Calculated properties

PBEsol+DMFT gives AgPd₂Sn [No. 225] a γ of 3.264 mJ/(mol K²).

PBEsol+DMFT gives a Nb₇Ta₂(010) slab [No. 12] (thickness t = 4.6 Å) a γ of 30.933 mJ/(mol K²).

PBEsol+DMFT gives hexagonal FeGe [No. 191] a γ of 41.10 mJ/(mol K²). Experimentally, FeGe (P213) has a Sommerfeld coefficient of 10.6 mJ/(mol K²) (at low temperatures, from the heat capacity, on single crystals).

PBEsol+DMFT gives AlCNbTi [No. 186] a γ of 3.368 mJ/(mol K²).

PBEsol+DMFT predicts that Ni₄Sn₆Y [No. 121] has a γ of 15.60 mJ/(mol K²).

PBEsol+DMFT gives AuNiSn₄ [No. 123] a γ of 6.156 mJ/(mol K²).

PBEsol+DMFT predicts that OTi₆ [No. 163] (-2% isotropic strain within the (0001) plane) has a γ of 12.012 mJ/(mol K²).

PBEsol+DMFT predicts that a marcasite-type NiSe₂(100) slab (thickness t = 7.3 Å) has a γ of 9.384 mJ/(mol K²).

PBEsol+DMFT gives Co₂La₃N₆ [No. 139] a γ of 21.42 mJ/(mol K²).

PBEsol+DMFT gives AgMg₂Ni [No. 225] a γ of 4.520 mJ/(mol K²).

PBEsol+DMFT gives a (0001)-oriented film of HfNb₂Ta₂ (~10 Å thick, indexed on the ordered crystal's axes, outermost Ta replaced by Ti) a γ of 20.285 mJ/(mol K²).

PBEsol+DMFT gives Au₄RuSc₅ [No. 123] a γ of 15.62 mJ/(mol K²).

PBEsol+DMFT predicts that a (101)-oriented film of BaCo₂Si₂ (slab thickness of about 11 Å, surface indexed in the ordered cell) has a γ of 7.620 mJ/(mol K²).

PBEsol+DMFT predicts that a N₂OTi₆(101̄0) slab [No. 162] (thickness t = 8.9 Å) has a γ of 19.107 mJ/(mol K²).

PBEsol+DMFT predicts that HfTe₆TiZr [No. 149] has a γ of 7.983 mJ/(mol K²).

PBEsol+DMFT gives CoMnRhTi₃ [No. 139] a γ of 20.004 mJ/(mol K²).

PBEsol+DMFT gives AuCMo₂ [No. 166] a γ of 7.132 mJ/(mol K²).

PBEsol+DMFT gives CoIrTi₄ [No. 123] a γ of 10.548 mJ/(mol K²).

PBEsol+DMFT gives γ-AlTi [No. 123] a γ of 5.840 mJ/(mol K²).

PBEsol+DMFT gives Mg2Co4AsP3 [Amm2] a γ of 17.03 mJ/(mol K²).

PBEsol+DMFT gives MoS₂Se₂Ti [No. 156] a γ of 2.316 mJ/(mol K²).

PBEsol+DMFT gives Co₃Ir₃Mo₂ [No. 6] (+0.5% strain applied along the [100] axis) a γ of 29.744 mJ/(mol K²).

PBEsol+DMFT gives HfNb2VC4 [P4/mmm] a γ of 10.136 mJ/(mol K²).

PBEsol+DMFT gives Nb₃Ru [No. 225] a γ of 5.980 mJ/(mol K²).

PBEsol+DMFT gives AuIn₄Pd₅ [No. 123] (+3% isotropic strain within the (100) plane) a γ of 8.45 mJ/(mol K²).

PBEsol+DMFT predicts that an O₄PdPtRb₂(010) slab [No. 38] (thickness t = 7.3 Å) has a γ of 30.552 mJ/(mol K²).

PBEsol+DMFT gives AlCr₅ [No. 123] a γ of 34.542 mJ/(mol K²).

PBEsol+DMFT predicts that a (100) film of Ru2Co3 (about 11 Å thick ({211} on the underlying cubic axes)) has a γ of 39.540 mJ/(mol K²).

PBEsol+DMFT gives Cu₃O₄Sr [No. 65] (-1% strain applied along the [010] axis) a γ of 25.448 mJ/(mol K²).

PBEsol+DMFT predicts that AuTi₃ [No. 223] (using the Zr₃Au cell parameters) has a γ of 18.488 mJ/(mol K²).

PBEsol+DMFT predicts that Co₂Fe [No. 140] has a γ of 72.30 mJ/(mol K²).

PBEsol+DMFT gives Ca2CuRh3 [R-3m] a γ of 16.356 mJ/(mol K²).